Simulation summary

HoRh<sub>2</sub>B<sub>2</sub>C (I4/mmm)
functional: DFT (r2SCAN)
Drude plasma energy ħΩ_p: 4.67 eV
rms electron group velocity at E<sub>F</sub>: 5.48 ×10⁵ m/s
λ × ρ<sub>0</sub>: 13.6 ×10⁻¹⁶ Ω m²
ω<sub>p</sub>,min: 4.36 eV
maximum plasma frequency: 4.82 eV
best-axis ρλ: 13.0 ×10⁻¹⁶ Ω m²

MnPd<sub>5</sub>Cu<sub>2</sub> (I4/mmm)
functional: DFT (r2SCAN)
V<sub>zz</sub> at the Mn nucleus: -1.03 ×10²¹ V/m²
η of the EFG at Mn: 0.00
Mn quadrupolar coupling magnitude: 8.23 MHz
Mn NQR frequency ν<sub>NQR</sub> (highest line): 2.47 MHz
V<sub>zz</sub> at the Cu nucleus: 1.96 ×10²¹ V/m²
η of the EFG at Cu: 0.63

B<sub>8</sub>O (P2<sub>1</sub>/m)
functional: DFT (r2SCAN)
average QTAIM atomic volume of B: 6.9 Å3
average QTAIM atomic volume of O: 11.2 Å3

Sr<sub>2</sub>CuInO<sub>3</sub>S (P4/nmm)
functional: DFT (r2SCAN)
computed minimum direct band gap: 1.20 eV
experiment: band gap = 2.29 eV (powder, diffuse reflectance)

C24H14F12N4O8Rh2 (P-1)
functional: r²SCAN+rVV10
energy separation ΔE to the next valence band: 0.00 eV

C<sub>24</sub>H<sub>26</sub>CuO<sub>4</sub> (P-1)
functional: r²SCAN+rVV10
E<sub>hull</sub>: 160 meV atom⁻¹
cohesive energy (E<sub>coh</sub>): 4.93 eV per atom
density: 1.52 g/cm3

cubic indium monophosphide (F-43m), Si at the In position paired with a vacancy on the P sublattice (Si<sub>In</sub>–V<sub>P</sub>)
functional: DFT (r2SCAN)
ε(3+/2+) − E<sub>v</sub>: -0.19 eV
ε(2+/+) − E<sub>v</sub>: 0.29 eV
ε(+/0) − E<sub>v</sub>: 0.56 eV

NbCoRhGa (F-43m)
functional: DFT (r2SCAN)
Nb-4d N(E<sub>F</sub>) per eV per Nb atom: 0.24
Co-3d N(E<sub>F</sub>) per eV per Co atom: 0.094
Rh-4d N(E<sub>F</sub>) per eV per Rh atom: 0.092
Ga-4s N(E<sub>F</sub>) per eV per Ga atom: 0.001
Ga-4p N(E<sub>F</sub>) per eV per Ga atom: 0.043

Ba<sub>3</sub>Ti<sub>2</sub>O<sub>7</sub> (Imm2), -3% biaxial strain in the (010) plane
functional: r²SCANh
computed band gap E<sub>g</sub>: 3.23 eV

Hf3Ti2S4Se6, Ga substituting for Ti (next to 1 S and 5 Se) in a sheet, 1 in 4
functional: DFT (PBEsol)
workfunction: 5.91 eV

BaSrIn (Pnma)
functional: DFT (r2SCAN)
real part of the dielectric constant at a wavelength of 633 nm: -5.1
absorptive part ε<sub>2</sub> of the complex permittivity for 633 nm light: 12

Ba(PF<sub>6</sub>)F (P-1)
functional: DFT (r2SCAN)
VBM shift per unit temperature at 300 K excluding lattice expansion: 1.25 meV/K
zero-point renormalization of the valence band maximum at fixed lattice parameters: 511 meV
VBM renormalization at 300 K without thermal expansion: 782 meV